First-principles data

Crystal; Symmetry; Theory; Average volume per atom [Å³/atom]; experimental value
MgNbNi2; P4/mmm; DFT (r2SCAN); 13.9; -
Sc4AuAsSe2; P2/m, no. 10; DFT (r2SCAN); 20.8; -
Ag2YBiTe4; P2/m; PET-OMat-S (machine-learned potential); 29.7; -
Si3H; R-3m; r2SCAN+rVV10; 17.9; -
La2(SeO3)3; P-1, no. 2; DFT (r2SCAN); 15.4; La2(SeO3)3 (Pnma): volume 15.13 Å³/atom (300 K, diffraction)
VMn3Rh4; Pmmm; DFT (r2SCAN); 13.9; -
IrTaO5; P2_1/c, no. 14; r2SCAN+rVV10; 11.1; -
olivine Cd2GeO4; -; DFT (r2SCAN); 13.8; volume 13.54 Å³/atom (diffraction)
MnHf(AsO4)2; I-4m2, no. 119; r2SCAN+U; 11.7; -
ScZrBi; I4/mmm, no. 139; PET-OMAD-S (machine-learned potential); 23.4; -
Li4Mn3FeO8; R-3m, no. 166; r2SCAN+U; 9.1; -
Ca2SiTeSe3; Amm2; PET-OMat-S (machine-learned potential); 28.8; -
KClO4; Pnma; r2SCAN+rVV10; 14.3; volume 14.80 Å³/atom (120 K, diffraction)
YInAl2N4; I-4; DFT-PBEsol; 13.2; -
BaCo3V2O8(OH)2; R-3m, no. 166; r2SCAN+U; 11.8; volume 11.82 Å³/atom (298 K, diffraction)
NaAg2BiBr3Cl3; P1, no. 1; DFT (LDA); 25.9; -
ScTiRh; P-62m; DFT-PBEsol; 17.5; -
Au4Sb; I4/m, no. 87; DFT (r2SCAN); 19.0; -
TaNi; P4/mmm, no. 123; DFT (r2SCAN); 14.0; -
HfW2N; P4/nmm, no. 129; PET-OMAD-S (machine-learned potential); 13.7; -
LaPuO2I2; P4mm, no. 99; r2SCAN+rVV10; 25.6; -
CaAu4InGa2; R-3m, no. 166; DFT (r2SCAN); 20.5; -
Ba16BeMn7I48; P-1; r2SCAN+U+rVV10; 39.7; -
SrAgF6; P-1; DFT (r2SCAN); 13.0; -